{"formula": "CsCu4Se4", "sg": "P21/m", "xc": "r2SCAN+rVV10", "density [g/cm³]": 5.15, "energy above competing phases [meV/atom]": 48, "cohesive energy [eV/atom]": 3.54, "states at Fermi level [per eV per atom]": 0.60}
{"formula": "B2 RhIn", "experimental value": "volume = 16.32 Å³/atom (diffraction)", "xc": "LDA", "volume [Å³/atom]": 15.8}
{"formula": "WMoB", "sg": "P3m1", "xc": "PBEsol", "computed band gap [eV]": 0.00}
{"formula": "Ba3Ac2Sb2Se3", "sg": "R3m", "case": "compare: mixture", "xc": "PBEsol against the same mixture", "energy in PBEsol above the mixture of its competing phases [meV per atom]": 42}
{"formula": "KNaMn2O4", "sg": "Pmn2_1", "xc": "r2SCAN+U+rVV10", "density [g/cm³]": 4.14}
{"formula": "TlH2SCl", "sg": "Pmma", "xc": "r²SCAN", "electronic permittivity by r2SCAN": 3.50}
{"formula": "TiSnSe4", "case": "free-standing 2D crystal, ε_biax = +0.8% in plane", "xc": "PBE", "remark": "doubtful", "density of states within about 0.2 eV of the Fermi level [states/eV per atom]": 0.235}
{"formula": "Sr3La6Co2N9", "sg": "I4/mmm", "xc": "r²SCAN", "largest atomic moment [μB]": 1.70, "magnetisation [T]": 0.00, "size of the spin polarisation at Fermi level [%]": 0.0, "lead of parallel spins over the best other order [meV per magnetic atom]": -189}